According to r2SCAN+rVV10, HfSe₃Tl₂ (P2₁/m) has a nearest-neighbour Hf–Se distance of 2.58 Å and a nearest-neighbour Tl–Se distance of 3.07 Å. At the r2SCAN level, TaW3 (Cm) shows a bandgap calculated with spin–orbit coupling (SOC) of 0.00 eV. At the r2SCAN level, Zr2MnRu (Fm-3m) shows an imaginary part of the dielectric constant due to interband transitions at 3 eV of 15 and an imaginary part of the dielectric constant due to interband transitions at 5 eV of 13. At the r2SCAN level, Bi₂Ge₂Mg₇ (P4̄m2) shows a BTE-calculated LTC along the a axis at 300 K using r2SCAN of 2.94 W/mK, a b-axis κ_l at T = 300 K obtained by solving the BTE with the r²SCAN functional of 2.94 W/mK, a lattice thermal conductivity along the c axis at 300 K (BTE, r2SCAN) of 1.18 W/mK, a phonon mean-free-path at a normalised accumulated thermal conductivity of 0.5 at 300 K (Peierls–Boltzmann equation, r²SCAN) of 20.6 nm, an isotopically pure average lattice thermal conductivity at 300 K (r2SCAN, BTE) of 2.40 W/mK and a τ_4ph⁻¹/τ_tot⁻¹ for heat-carrying modes (r2SCAN-BTE, T = 300 K) of 10.5 %. At the HSE06+SOC level, the ZnS–GaAsP (P fraction 0.75) heterointerface on Hg₀.₀₆₂₅Zn₀.₉₃₇₅S(110) shows a VBM of ZnS relative to GaAs₀.₂₅P₀.₇₅ of -1.340 eV, a calculated band gap of ZnS of 3.319 eV and a calculated band gap of GaAs₀.₂₅P₀.₇₅ of 1.829 eV. At the r2SCAN level, IrSiTa (Pnma) shows a Ta 5d projected DOS at the Fermi level (states/eV per Ta atom) of 0.28, an Ir 5d projected DOS at the Fermi level (states/eV per Ir atom) of 0.17 and a Si 3p projected DOS at the Fermi level (states/eV per Si atom) of 0.033. According to r2SCAN+SOC, GaInMgTe₄ (I4̄) has a relaxation-time-normalized electrical conductivity of the undoped crystal parallel to the a axis at 900 K of 0.00079 ×10¹⁸ per Ω m s and an intrinsic σ/τ along c at 900 K of 0.00058 ×10¹⁸ per Ω m s. According to rev-vdW-DF2, N₆Zn (P2₁/c) (remark: doubtful) has a hole effective mass (harmonic mean over directions) of 3.957 m₀. At the r2SCAN level, O₂Si (P6₃22) shows a V/N of 16 Å³/atom. As measured, O2Si (P3121) has a volume of 12.56 Å³/atom (diffraction). At the LDA level, In₄P₃Te (Pm3̄m) shows a bulk modulus B_0 of 78 GPa. At the r2SCAN+rVV10 level, a SiGe(110)/cubic ZnS(110) heterostructure (remark: not checked against measurements) shows a VBM of SiGe relative to ZnS of 1.96 eV. At the HSE06 level, HO₅SY (P2₁/c) shows a calculated smallest direct band-gap energy E_g,dir of 7.56 eV and a bandgap calculated with spin–orbit coupling (SOC) of 7.56 eV. At the r2SCAN level, a (101̄0)-oriented As₂SiTi₃Zr₃ surface (P6̄2m) (17.9 Å slab) shows a surface energy γ of 2.0 J m⁻². According to vdW-DF2, ordered In₀.₈Al₀.₂Sb (I4̄m2) (applied [110]–[001] shear of +2.25%) has a calculated energy gap of 0.0 eV. According to HSE06, CaO₆V₂Y (Pc) has a calculated smallest direct band-gap energy E_g,dir of 2.02 eV. According to PBEsol, with HSE06's band energies, ordered Sr₀.₂Ca₀.₈O (C2/m) has a momentum relaxation time τ_m of electrons of 25 fs, an electron mobility μ_e along the most favorable axis, from full electron–phonon matrix elements of 81 cm²/(V s), an n-type Seebeck coefficient magnitude predicted by that model for 10¹⁸ carriers/cm³ of 480 μV/K, a m*_DOS (electrons, HSE06 bands) of 1.14 m₀ and a product of the electron mobility and the 3/2 power of the relative DOS effective mass of 94 cm²/(V s). According to r2SCAN+rVV10, C₁₁H₁₉Cl₄N₃O₂Sn (P1̄) has an average Bader volume of N of 12.1 Å3, an average Bader volume of H of 6.1 Å3, an average Bader volume of Sn of 11.9 Å3, an average Bader volume of C of 8.7 Å3, an average Bader volume of O of 16.5 Å3 and an average Bader volume of Cl of 32.7 Å3. At the PBEsol level, Au₂GeHgS₂Te₂ (Fmm2) shows a frequency of the lowest Γ-point optical mode (negative values denote imaginary frequencies) of -27.12 1/cm. At the r2SCAN level, HfCoB4 (Cmmm) shows a Co spin moment magnitude (with SOC) of 0.39 Bohr magnetons. At the r2SCAN level, In₃MoTi₄ (P4/mmm) shows a V/N of 18 Å³/atom. At the r2SCAN shifted to the HSE06 gap level, O₁₂Se₂TlV₃ (P6₃) shows a direct optical absorption onset E_onset at 1 μm⁻¹ of 4.08 eV, a calculated absorption onset energy minus bandgap of 0.09 eV, a direct optical absorption onset E_onset at 10 μm⁻¹ of 4.39 eV, a direct contribution to the absorption coefficient at 589 nm of 0.00 per μm and an ideal solar conversion efficiency of a 0.5 micron thick PV cell without phonon-assisted absorption of 0.0 %. According to PBEsol, Sr4MgCdP2As2 (Pm) has a V/N of 27 Å³/atom. At the r2SCAN+rVV10 level, Ce₂CuPdSb₄ (P4̄m2) shows an E_f of -0.9 eV per atom. According to rev-vdW-DF2, monoclinic Cl₃Cr has an E_f of -1.3 eV per atom. As measured, Cl3Cr (C2/m) has a formation enthalpy of -136.2 kcal/mol (violet form).